Calculated properties

| Compound | Symmetry | System | Method | Remark | Result | experimental value |
|---|---|---|---|---|---|---|
| CaCo3Pt4O12 | Im-3 | - | PBE+U | - | maximum local spin moment 2.630 Bohr magnetons | - |
| rhombohedral BFO | R3c | - | DFT-PBE | - | maximum local spin moment 3.483 Bohr magnetons | ordered moment = 3.7 μB (perovskite, for Fe, neutron diffraction) |
| NiV2O6 | - | sheet, +0.5% biaxial strain in its plane | PBEsol+U | - | maximum local spin moment 1.644 Bohr magnetons | - |
| Ag2CuRu | P3m1 | on the lattice of Ag2CuAl | DFT-PBEsol | doubtful | maximum local spin moment 0.442 Bohr magnetons | - |
| K2Co2Nb4O13 | C2/m | - | PBE+U | - | maximum local spin moment 2.720 Bohr magnetons | - |
| Gd3Cu8Al | P63/mmc | - | PBE+U | - | maximum local spin moment 7.000 Bohr magnetons | - |
| barium monoferrite (BaFe2S4) | - | - | DFT-PBE | - | maximum local spin moment 2.595 Bohr magnetons | - |
| SrMnO3 | Pm-3m | - | DFT (LDA) | not the ground state | maximum local spin moment 2.434 Bohr magnetons | ordered moment = 2.6 μB (cubic, for Mn, 77 K) |
| SbFeO2F2 | C2/c | +2% biaxial strain in the (100) plane | DFT-PBEsol | - | maximum local spin moment 3.718 Bohr magnetons; strain energy E_s 3.137 meV/atom; average of the two in-plane principal stresses (tension taken as positive) 2.238 GPa | - |
| EuCo9Ge2 | I41/amd | - | PBE+U | - | maximum local spin moment 6.690 Bohr magnetons | - |
| TaV3O8 | Cmmm | - | DFT-PBEsol | - | maximum local spin moment 1.356 Bohr magnetons | - |
| NiClBr | - | sheet, two layers, turned 180°, Cl over Br | PBEsol+U | - | maximum local spin moment 1.631 Bohr magnetons | - |
| TiF2 (titanium difluoride) | Fm-3m | - | DFT (r2SCAN) | - | maximum local spin moment 1.720 Bohr magnetons | - |
| tetragonal rutile vanadium dioxide (001) | - | 7.1 Å film | optB86b-vdW+U | - | maximum local spin moment 1.324 Bohr magnetons | - |
| VNbAs2Cl2 | P2/m | +1% biaxial strain in the (010) plane | DFT (r2SCAN) | - | maximum local spin moment 1.903 Bohr magnetons | - |
| Sr2TiMnO6 | Fm-3m | -2.4% biaxial strain in the (001) plane | DFT (LDA) | - | maximum local spin moment 2.479 Bohr magnetons; average of the two in-plane principal stresses (tension taken as positive) -10.27 GPa | - |
| MnBi2Te4 | - | 2D sheet | PBE+D3(BJ) | - | maximum local spin moment 4.062 Bohr magnetons | - |
| Co3Ag | P63/mmc | - | DFT (r2SCAN) | - | maximum local spin moment 2.021 Bohr magnetons | - |
| 2H-barium manganite | P63/mmc | - | WC | not the ground state | maximum local spin moment 2.557 Bohr magnetons | ordered moment = 1.31 μB (for Mn, 1.7 K, neutron powder diffraction) |
| NaLiCuW2O8 | P1 | - | LDA+U | - | maximum local spin moment 0.705 Bohr magnetons | - |
| Tl2Cr4O9 | P-3c1 | - | PBE+U | - | maximum local spin moment 2.980 Bohr magnetons | - |
| ScBiFe2O6 | R3 | at 3 GPa | DFT-PBEsol | - | maximum local spin moment 3.669 Bohr magnetons | - |
| LaCeCl6 | P-6 | - | WC | - | maximum local spin moment 0.989 Bohr magnetons | - |
| NiZrF6 | Fm-3m | - | DFT-PBEsol | - | maximum local spin moment 1.713 Bohr magnetons | - |
| TiBiRu2O6 | R3 | - | hybrid DFT (HSE06) | - | maximum local spin moment 0.600 Bohr magnetons | - |
| AsPV2O8 | Amm2 | - | HSEsol | - | maximum local spin moment 1.875 Bohr magnetons | - |
| TaMoSe3Te | P3m1 | - | DFT-PBE | doubtful | maximum local spin moment 0.000 Bohr magnetons | - |
| W2MoCrN4 | Cm | C at the N position (next to 3 Cr and 3 W), 1 in 12 | hybrid DFT (HSE06) | - | maximum local spin moment 2.382 Bohr magnetons | - |
| Ca2FeSbO6 | P21/m | - | DFT-PBE | not the ground state | maximum local spin moment 3.822 Bohr magnetons | - |
| MgCoO2 | Pmn21 | - | PBE0 | not the ground state | maximum local spin moment 2.518 Bohr magnetons | - |
| Zr2MnAs2 | P63/mmc | - | DFT-PBE | - | maximum local spin moment 1.000 Bohr magnetons | - |
| rhombohedral lanthanum orthoferrite | R-3c | - | WC | - | maximum local spin moment 3.524 Bohr magnetons | LaFeO3 (Pnma): ordered moment = 4.6 μB (for Fe) |